Computed values

* Ca2Mg(BO3)2 in R-3m, no. 166: r2SCAN meta-GGA energy above hull 55 meV/atom, cohesive energy 6.21 eV/atom, density 3.18 g/cm³
* gallium(III) telluride (Ga2Te3) in I41md, no. 109, valence-band holes: HSE06 + spin-orbit coupling Seebeck coefficient at 600 K (doping 1e+18 per cm³) 498 μV/K, Seebeck coefficient at 600 K (doping 1e+19 per cm³) 306 μV/K, Seebeck coefficient at 600 K (doping 1e+20 per cm³) 154 μV/K, Seebeck coefficient at 600 K (doping 1e+21 per cm³) 63 μV/K
* intermetallic BaPtZnAl2 in I4mm, no. 107: r2SCAN meta-GGA volume 21.8 Å³ per atom
* BaPd2Si in P63/mmc: r2SCAN meta-GGA colour CIELAB (L*) 74, colour CIELAB (a*) 5, colour CIELAB (b*) 2, colour CIELAB (C*) 5
* thallium gallium aluminum arsenide TlGa3Al2As6 in P3m1, no. 156: GFN1-xTB (tight binding) shear modulus (Hill average) 22.02 GPa, Young's modulus (Hill average) 57.91 GPa, elastic constant C11 85.54 GPa, elastic constant C12 38.91 GPa, elastic constant C13 28.43 GPa, elastic constant C33 108.1 GPa
* zirconium lead arsenide Zr5Pb3As in P63/mcm, no. 193: r2SCAN meta-GGA formation energy -0.66 eV per atom
* calcium zinc phosphide CaZn2P2 in P-3m1, no. 164, calculated at 300 K: r2SCAN meta-GGA frequency below which heat is carried (50%) 64 cm-1, frequency below which heat is carried (90%) 120 cm-1
* barium copper cobalt selenide BaCu2CoSe4 in Ama2, no. 40: r2SCAN meta-GGA rms displacement at 298 K (Ba, a) 0.119 Å, rms displacement at 298 K (Ba, b) 0.111 Å, rms displacement at 298 K (Ba, c) 0.138 Å, rms displacement at 298 K (Cu, a) 0.114 Å, rms displacement at 298 K (Cu, b) 0.129 Å, rms displacement at 298 K (Cu, c) 0.126 Å
* orthorhombic tungsten monoboride, +2.4% axial strain in the [010] direction: PET-OMat-S (machine-learned potential) lowest optical phonon at the zone centre (negative if imaginary) 146.7 cm⁻¹
* Tl2Te3 in C2/c: HSE06 + spin-orbit coupling undoped carriers of each sign (600 K) 6e+16 per cm³, undoped carriers of each sign (900 K) 1.4e+18 per cm³
* Fe3Pd4Au in Pmma: r2SCAN meta-GGA plasma frequency 4.86 eV, rms Fermi velocity 5.05 ×10⁵ m/s, resistivity times mean free path 14.5 ×10⁻¹⁶ Ω m², lowest plasma frequency 4.69 eV, highest plasma frequency 5.02 eV, resistivity times mean free path along best axis 12.4 ×10⁻¹⁶ Ω m²
* NiP2Se6 in C2: HSE06 + spin-orbit coupling undoped conductivity over relaxation time (best conducting, 300 K) 7.6e-05 ×10¹⁸ per Ω m s, undoped conductivity over relaxation time (best conducting, 600 K) 0.048 ×10¹⁸ per Ω m s, undoped conductivity over relaxation time (best conducting, 900 K) 0.48 ×10¹⁸ per Ω m s, undoped conductivity over relaxation time (second, 300 K) 5.2e-05 ×10¹⁸ per Ω m s, undoped conductivity over relaxation time (second, 600 K) 0.034 ×10¹⁸ per Ω m s, undoped conductivity over relaxation time (second, 900 K) 0.38 ×10¹⁸ per Ω m s
* In10PN in P2/m, no. 10: PET-OMAD-S (machine-learned potential) bulk modulus 46 GPa
* indium gallium aluminum antimonide InGaAlSb3 in Imm2, no. 44, Sb vacancy defect, crystallographic site 2b, atomic coordinates (0, 0.5, 0.91): r²SCAN+rVV10 with HSE06 band edges (remark: further charges may be stable) transition level above valence band (+1/-1) 0.30 eV, transition level below conduction band (+1/-1) 0.65 eV, transition level above valence band (-1/-2) 0.74 eV, transition level below conduction band (-1/-2) 0.21 eV
* gold(III) chloride (AuCl3) in P21/c, no. 14, under +3% shear between [001] and [010]: OFR2 onset of strong absorption (10 per μm) 1.692 eV, reflectance at 589 nm 27.79 %, refractive index at 589 nm 2.408, extinction coefficient at 589 nm 1.313, refractive index at 193 nm 1.792, extinction coefficient at 193 nm 0.316
* silver diphosphide (AgP2) in P21/c, no. 14, (100)-plane biaxial strain: +2%: DFT (PBEsol) lowest optical phonon at the zone centre (negative if imaginary) 56.39 cm⁻¹, mean lattice thermal conductivity at 300 K 1.327 W/(m K), mean lattice thermal conductivity at 300 K with a single isotope of each element 1.329 W/(m K); vs experimental value: unstrained AgP2 (P21/c): thermal conductivity 1.2 W/(m K) (polycrystal, 295 K, less the electrons' part, lattice part of the measured thermal conductivity)
* Cu2Ag2Zn3 in C2/m: r2SCAN meta-GGA states at the Fermi level per eV per atom of its element (Cu 3d) 0.074, states at the Fermi level per eV per atom of its element (Ag 4d) 0.042, states at the Fermi level per eV per atom of its element (Zn 3d) 0.005
* C8H8N18O8 in P-1, no. 2, +2% biaxial strain in (001), no Poisson relaxation: PBE0 computed smallest direct gap 3.787 eV
* platinum monogermanide (PtGe) in C2/m, no. 12: r2SCAN meta-GGA states at the Fermi level per eV per atom of its element (Pt 5d) 0.17, states at the Fermi level per eV per atom of its element (Ge 4s) 0.087, states at the Fermi level per eV per atom of its element (Ge 4p) 0.23
* intermetallic Sr4PdBi8 in Pmm2, no. 25: r²SCAN+rVV10 nearest neighbours (Pd–Bi) 2.72 Å, nearest neighbours (Bi–Bi) 3.15 Å, nearest neighbours (Sr–Bi) 3.42 Å
* Sr3Pb3Cu3O8Cl in Pm, no. 6: r²SCAN+U+rVV10 mean Bader charge (Sr) 1.60 e, mean Bader charge (Pb) 1.20 e, mean Bader charge (Cu) 0.91 e, mean Bader charge (O) -1.29 e, mean Bader charge (Cl) -0.83 e
* intermetallic Cu3Al in Immm, no. 71, in the unit cell of Au3Al: OFR2 density of states within about 0.2 eV of the Fermi level 0.349 states/eV per atom, mean Fermi velocity 8.567 10⁵ m/s
* ordered Ta5Te0.5Se1.5 in P4mm, no. 99: r²SCAN+rVV10 states at the Fermi level 0.61 per eV per atom
* Pt(111) on a Nb(110) substrate: r²SCAN+rVV10 work of separation 5.57 J/m², shortest distance across 2.52 Å, contact potential 0.999 eV